Simulation summary

Experiment gives Ga0.4Al0.6N (alloy, wurtzite, P63mc) a band gap of 4.72 eV (film, 295 K, optical transmission).
Task: estimate the HSE06 result for ordered Ga$_{0.4}$Al$_{0.6}$N [#160].
Answer: theoretical lowest direct band-gap energy E$_{dir}$ 4.201 eV

Q: What does BEEF-vdW give for BaCaMg4Sb4 [Cmmm] (on the lattice of BaCaMg4Bi4)?
A: The theoretical lowest direct band-gap energy E$_{dir}$ is 0.556 eV.

Q: What does PBEsol give for AsBa$_{2}$K$_{2}$P [#115]?
A: The theoretical lowest direct band-gap energy E$_{dir}$ is 0.971 eV.

Task: estimate the HSE06 result for Sn2Si5C [I-4] (+2.4% biaxial strain in the (001) plane).
Answer: theoretical lowest direct band-gap energy E$_{dir}$ 0.714 eV

Task: estimate the HSE06+D3(BJ) result for Ga$_{3}$InS$_{2}$Te$_{2}$ [#156] (+3.38% [1$\bar{1}$00]/[11$\bar{2}$0] shear strain).
Answer: theoretical lowest direct band-gap energy E$_{dir}$ 0.521 eV, E(ε) − E(0) 2.918 meV atom⁻¹ and τ 1.074 GPa

Q: What does DD-r2SCANH give for Ga3BP4 [R3m] (+2% uniaxial strain along [0001])?
A: The theoretical lowest direct band-gap energy E$_{dir}$ is 1.639 eV.

In the lab, LaO3Sc (Pnma) shows a band gap of 6.0 eV (onset of optical conductivity).
Task: estimate the RS-DDH result for LaO$_{3}$Sc [#11].
Answer: theoretical lowest direct band-gap energy E$_{dir}$ 6.163 eV

Q: What does QSGW give for AlNbO$_{4}$ [#63] (at the lattice parameters of AlVO$_{4}$)?
A: The theoretical lowest direct band-gap energy E$_{dir}$ is 6.781 eV.

Q: What does SCAN+rVV10 give for AgCuFr$_{2}$S$_{4}$Ti [#21] (+2% [010] uniaxial strain)?
A: The theoretical lowest direct band-gap energy E$_{dir}$ is 2.161 eV.

Q: What does PBEsol give for UH2O4 [Cmce] (+2% biaxial strain in the (100) plane)?
A: The theoretical lowest direct band-gap energy E$_{dir}$ is 1.888 eV.

Q: What does PBEsol give for RbLiSnF6 [P312]?
A: The theoretical lowest direct band-gap energy E$_{dir}$ is 5.569 eV.

Task: estimate the HSE06 result for Ba$_{2}$LaO$_{6}$Ta [#148].
Answer: theoretical lowest direct band-gap energy E$_{dir}$ 5.276 eV

Q: What does PBEsol give for MgS$_{3}$Se$_{2}$Zn$_{4}$ [#160] (+3.6% strain along the [1$\bar{1}$00] axis, no transverse cell relaxation)?
A: The theoretical lowest direct band-gap energy E$_{dir}$ is 1.318 eV.

Q: What does LDA (VWN) give for AlLiTe$_{2}$ [#164]?
A: The theoretical lowest direct band-gap energy E$_{dir}$ is 1.238 eV.

Q: What does LDA give for BaO$_{2}$ [#63] (-3.6% [010] uniaxial strain)?
A: The theoretical lowest direct band-gap energy E$_{dir}$ is 2.693 eV.

Q: What does HISS give for BH$_{2}$N [#96] (at p = 0.5 GPa)?
A: The theoretical lowest direct band-gap energy E$_{dir}$ is 7.273 eV and the m$_{h}$* (harmonic average over directions) is 4.968 m₀.

Q: What does r2SCAN give for Hg$_{2}$S$_{2}$Se$_{3}$Zn$_{3}$ [#160]?
A: The theoretical lowest direct band-gap energy E$_{dir}$ is 0.237 eV.

Q: What does PBEsol give for gamma-N$_{5}$P$_{3}$ [#44] (at p = 4 GPa)?
A: The theoretical lowest direct band-gap energy E$_{dir}$ is 3.099 eV.